Calculated properties

Within DFT (r2SCAN), Ba2Pt3Zn6 (P-62m) is found to have a Zn–Zn nearest-neighbor distance of 2.53 Å, a nearest-neighbour bond length d(Pt–Zn) of 2.57 Å and a nearest-neighbour bond length d(Ba–Pt) of 3.30 Å.

Within DFT (r2SCAN), Na2MgRh2O6 (C2/m) is found to have a Drude plasma frequency of 0.47 eV, a √⟨v_F²⟩ of 1.00 ×10⁵ m/s, a ρ0 × λ of 252 ×10⁻¹⁶ Ω m², a plasma frequency along the direction where it is lowest of 0.02 eV, a maximum Drude plasma frequency of 0.67 eV and a ρλ along the most favorable axis of 131 ×10⁻¹⁶ Ω m².

monoclinic KYP4O12 (potassium yttrium polyphosphate) (#15) was studied in DFT (r2SCAN), where its formation energy relative to the convex hull equals 0.0 meV per atom, its energy of cohesion equals 5.58 eV/atom and its density equals 3.14 g cm⁻³.

HfThCl8 (I-4m2) was studied in DFT (r2SCAN), where its orientationally averaged electronic relative permittivity εr,∞ equals 3.826, its directionally averaged long-wavelength refractive index equals 1.956 and its birefringence (ne − no) equals -0.126.

CoN2Se2 (C2/m) was studied in r2SCAN+rVV10, where its magnetization M equals 0.00 μB per atom.

the Au3Mg–a-SiO2 interface was studied in r2SCAN with HSE06 band edges (remark: a learned potential made the glass; doubtful), where its p-type barrier height equals 5.26 eV.

Within r2SCAN with HSE06 band edges, the point defect O_i in monoclinic Ca2Ta2O7 (calcium pyrotantalate) (#12) (at the chemical potential limit most favorable to the defect) is found to have an E_form at the VBM (q = +2) of 0.59 eV, an E_form at the VBM (q = +1) of 0.71 eV, an E_form at the VBM (q = 0) of 1.64 eV, an E_form at the VBM (q = -1) of 4.73 eV and an E_form at the VBM (q = -2) of 8.05 eV.

the 4H-SiC–a-Lu0.6Si0.4O1.7 interface was studied in r2SCAN with hybrid band edges (remark: a learned potential made the glass), where its valence band offset (hole barrier) equals 2.309 eV.

Zn0.4375Mg0.5625S0.8125Se0.1875/Zn0.4375Mg0.5625S on Zn0.4375Mg0.5625S(001) was studied in HSE06 + SOC, where its band offset CBM(Zn0.4375Mg0.5625S) − CBM(Zn0.4375Mg0.5625S0.8125Se0.1875) equals 0.0764 eV, its band offset VBM(Zn0.4375Mg0.5625S0.8125Se0.1875) − VBM(Zn0.4375Mg0.5625S) equals 0.226 eV, its computed bandgap of Zn0.4375Mg0.5625S0.8125Se0.1875 equals 3.63 eV and its computed bandgap of Zn0.4375Mg0.5625S equals 3.94 eV.

Within hybrid DFT (HSE06), triclinic C20H22B2N2O14 (#2) is found to have a computed band gap of 3.63 eV.

Within DFT (r2SCAN), a neutral In vacancy (site 5 of 7) in In7GaP7Sb (Cm) (32-atom cell) is found to have an average outward movement of the atoms coordinating the defect site of -0.056 Å and a largest displacement of a host atom of 0.367 Å.

monoclinic Cu2AgZn2Al2 (#12) was studied in DFT (r2SCAN), where its 400–700 nm absorption cross section per volume of a sphere in water in the small-particle limit equals 13 μm²/μm³ and its 700–1350 nm absorption cross section per volume of a sphere in water in the small-particle limit equals 2.6 μm²/μm³.

spinel magnesium thiochromite was studied in r2SCAN and PBEsol+U, where its frequency of the most intense IR-active phonon equals 309 cm⁻¹, its infrared intensity IIR of the strongest IR-active phonon equals 1333 km/mol, its total integrated IR intensity equals 2445 km/mol and its highest polar LO phonon frequency equals 407 cm⁻¹.

Sn4Sb2TeSe (Fmm2) was studied in r2SCAN+rVV10, where its average net Bader charge per Sn atom equals 0.57 e, its average net Bader charge per Sb atom equals -0.38 e, its average net Bader charge per Te atom equals -0.64 e and its average net Bader charge per Se atom equals -0.87 e.

CaCr3(P2O7)2 (P21/c) was studied in r2SCAN+U, where its density equals 3.49 g cm⁻³ and its energy relative to competing phases equals 59 meV per atom.

Within r2SCAN shifted to the HSE06 gap, tetragonal Li2SrCu2N2 (#141) is found to have a long-wavelength refractive index of 2.96, a clamped-ion dielectric permittivity ε(∞) of 8.75, an index of refraction at 589 nm of 2.89, an optical anisotropy Δn in the long-wavelength limit of 0.544, a birefringence value (Δn) at λ = 589 nm of 0.307 and an optical absorption edge at 1 μm⁻¹ (direct transitions only) of 1.12 eV.

Within DFT (r2SCAN), monoclinic CdSnO3 (cadmium metastannate) (#11) is found to have a lattice parameter along the a axis of 5.833 Å, a cell length b of 3.253 Å and a unit cell dimension c of 8.340 Å.

Within DFT (r2SCAN), tetragonal Sc12In3Sn (#123) (remark: metallic, and in good metals electrons carry most of the heat) is found to have a B/G ratio of 1.61, a speed of longitudinal sound waves of 5.20 km s⁻¹, a transverse sound velocity of 3.03 km s⁻¹, an average elastic wave velocity vm of 3.36 km s⁻¹, a θD of 351 K and a minimum phonon thermal conductivity of 0.77 W m-1 K-1.

Within DFT (r2SCAN), orthorhombic copper germanide (under biaxial strain of +0.75% in the (001) plane) is found to have a lattice parameter along the a axis of 4.209 Å, a cell length b of 5.281 Å, a unit cell dimension c of 4.482 Å, a density of 8.776 g cm⁻³, an avg. NN distance rNN of 2.567 Å and a shortest bond length from Ge to its first coordination sphere of 2.557 Å. Experimentally, Cu3Ge (Pmmn) has a = 4.2 Å (on the paper's own axes).

Within r2SCAN+rVV10, cubic Yb(100) on orthorhombic PtSi(100) is found to have a work of separation of 3.22 J/m², a smallest cross-interface atomic separation of 2.80 Å and a work function of Yb minus that of PtSi of -2.43 eV.

monoclinic La4RhPtAu2 (#10) was studied in DFT (r2SCAN), where its imaginary dielectric function ε2 (interband only) at 0.5 eV equals 37, its imaginary dielectric function ε2 (interband only) at 0.75 eV equals 21, its imaginary dielectric function ε2 (interband only) at 1 eV equals 27, its imaginary dielectric function ε2 (interband only) at 1.25 eV equals 34, its imaginary dielectric function ε2 (interband only) at 1.5 eV equals 37 and its imaginary dielectric function ε2 (interband only) at 2 eV equals 12.

trigonal SrRu2O6 (#162) ((0001)-plane biaxial strain: -4.5%, cell clamped out of plane) was studied in DFT (r2SCAN), where its E_strain equals 65.11 meV per atom and its direction-averaged in-plane stress σip (positive for tension) equals -18.23 GPa.

Within DFT-PBEsol, rhombohedral InGa6P7 (#160) (at 4 GPa) (remark: doubtful) is found to have an orientationally averaged electronic relative permittivity εr,∞ of 10.49 and a directionally averaged long-wavelength refractive index of 3.239.

Within DFT (r2SCAN), orthorhombic Fe3Ni4Zn (#47) is found to have a saturation magnetic polarisation Js of 1.43 T and a spin polarization of the density of states at the Fermi level of -47 %.